Simulation summary

sX-LDA predicts that CsInBiH (P3m1) (+2% biaxial strain in the (0001) plane) has an onset of strong absorption (10 per μm) of 1.487 eV, a reflectance at 589 nm of 33.28 %, a refractive index at 589 nm of 3.409, an extinction coefficient at 589 nm of 1.000, a refractive index at 193 nm of 0.735 and an extinction coefficient at 193 nm of 1.601. r²SCAN predicts that CoPdAs6 (C2/m) has a volume of 18.8 Å³ per atom. r²SCAN gives ZnTi3Zr (P-1) a resistivity times mean free path along worst axis of 27.9 ×10⁻¹⁶ Ω m². GGA-PBEsol predicts that IrCsS2 (R-3m) has a hole mass (harmonic mean over directions) of 0.717 m_e, a shear modulus (Hill average) of 45.34 GPa, a Young's modulus (Hill average) of 113.9 GPa, an elastic constant C11 of 178.1 GPa and an elastic constant C12 of 51.19 GPa. r2SCAN+rVV10 predicts that Li2IBr·2H2O (Pmm2) has an electron mass (along c) of 0.34 m_e, an electron mass (along b) of 0.37 m_e and an electron mass (along a) of 0.49 m_e. r²SCAN gives TiNb2C2 (R-3m) a density of 6.83 g/cm³, an energy above competing phases of -13 meV/atom, a cohesive energy of 7.31 eV/atom and a states at Fermi level of 0.23 per eV per atom. HISS predicts that HgSe (Cmc21) has a volume of 28.8 Å³ per atom. In the lab, HgSe (F-43m) shows a volume of 28.15 Å³/atom (diffraction). r²SCAN predicts that Nb2SbO7F (Cmmm) (remark: has imaginary modes) has an electronic permittivity of 5.20, a refractive index of 2.28, a birefringence of 0.454, a reflectance below the gap of 0.152, an electronic polarisability of 18.4 Å³ per formula unit and a highest polar longitudinal frequency of 986 cm-1. HSE predicts that Na on Hf's site in amorphous HfO2 (remark: this method missed its lab check; a learned potential made the glass; only 2 of 6 sites gave a value) has a standard deviation over sites of the vertical level above valence band (charge -3 to -2) of 0.04 eV. r²SCAN gives Zn6Rh5Mg (Immm) an interband ε2 (0.5 eV) of 37, an interband ε2 (0.75 eV) of 27, an interband ε2 (1 eV) of 25, an interband ε2 (1.25 eV) of 25, an interband ε2 (1.5 eV) of 26 and an interband ε2 (2 eV) of 19. r2SCAN+rVV10 predicts that C4H12N6O4S2 (C2/c) has an electron density of states mass of 5.8 m_e, an effective density of conduction states at 300 K of 3.5e+20 per cm³, a distance to the next conduction band of 0.07 eV, a hole mass of 4.1 m_e, a hole density of states mass of 5.0 m_e and an effective density of valence states at 300 K of 2.8e+20 per cm³. r²SCAN predicts that LuPtSi (Pnma) has a bulk modulus of 152 GPa.